SrAg2SiS4 (space group I222), Si vacancy, in the growth that favours it most by r²SCAN with HSE06 band edges => E_f(q = +2, EF = E_VBM) 2.38 eV, E_f(q = +1, EF = E_VBM) 2.16 eV, E_f(q = 0, EF = E_VBM) 1.94 eV, E_f(q = -2, EF = E_VBM) 2.59 eV, E_f(q = -3, EF = E_VBM) 4.08 eV, E_f(q = -4, EF = E_VBM) 4.61 eV
SiP (space group I4/m) by GW (G0W0@r²SCAN) => computed band gap 1.75 eV [expt.: SiP (Cmc21): band gap = 1.71 eV]
Nb2Rh3In (space group P4/mmm) by r²SCAN => volume-specific absorption cross-section σ_abs/V of a small sphere in H₂O (400–700 nm) 12 μm²/μm³, volume-specific absorption cross-section σ_abs/V of a small sphere in H₂O (700–1350 nm) 4.5 μm²/μm³
MgCdTe2 (space group Cm), lithium replacing magnesium (Li_Mg), 2a (0.25, 0, 0.75) by DD-RSH-CAM (remark: further charges may be stable) => (1+/1−) CTL above the VBM 0.36 eV, (1+/1−) CTL below the CBM 2.57 eV
delafossite YCuO2 (space group R-3m), copper vacancy (V_Cu), in the growth regime where the defect forms most readily by r²SCAN with HSE06 band edges (remark: further charges may be stable) => defect formation energy at mid-gap 0.52 eV
Zr3C2Sb (space group P63/mmc) by r²SCAN => net magnetization 0.00 μ_B/atom
Nb2Pt2Se5Te3 (space group P3m1), in the unit cell of Ti2Pt2Se5Te3 by HSE06+D3(BJ) => computed band gap 0.00 eV
V3W (space group Immm) by r²SCAN => volume-specific absorption cross-section σ_abs/V of a small sphere in H₂O (400–700 nm) 11 μm²/μm³, volume-specific absorption cross-section σ_abs/V of a small sphere in H₂O (700–1350 nm) 5.2 μm²/μm³
Mg2Pd (space group P-3m1) by PET-OMat-S (machine-learned potential) => bulk elastic modulus 63 GPa
MgHfRuPt (space group F-43m) by r²SCAN (remark: metallic, and in good metals electrons carry most of the heat) => PBEsol Wiedemann-Franz electronic thermal conductivity κel at 300 K 70 W/mK, bulk-to-shear modulus ratio 1.97, longitudinal speed of sound 4.84 km/s, shear wave velocity 2.67 km/s, mean sound speed 2.97 km/s, Debye temp. 350 K, minimum lattice thermal conductivity κ_min 0.89 W/mK
tetragonal GeO2, molybdenum replacing germanium (Mo_Ge), substituted fraction x = 1/16 by PBEsol => ΔE_sub 0.45 eV
Ni2HfSb (space group P63/mmc) by r²SCAN => one-dimensional rms displacement of Ni atoms at 298 K 0.085 Å, one-dimensional rms displacement of Hf atoms at 298 K 0.069 Å, one-dimensional rms displacement of Sb atoms at 298 K 0.072 Å
Ba2Ca2Sb2S (space group I4/mmm) by HSE06 with spin–orbit coupling => σ/τ (undoped, 600 K) 0.00074 ×10¹⁸ per Ω m s, σ/τ (undoped, 900 K) 0.023 ×10¹⁸ per Ω m s
Tl3H2Cl (space group Immm), at 1.5 GPa by PBEsol => lattice parameter b 5.787 Å, ρ_calc 9.058 g cm⁻³, mean bond length between the Cl site and its 6 nearest neighbours 3.045 Å
Tl3VSe3S (space group R3m) by r²SCAN => ε∞ (isotropic average) 7.906, mean long-wavelength refractive index 2.812
ZnPb4Se5 (space group R-3m) by MACE-MPA-0 (machine-learned potential) (remark: without LO-TO splitting) => highest-frequency Γ mode without LO–TO splitting 165 cm⁻¹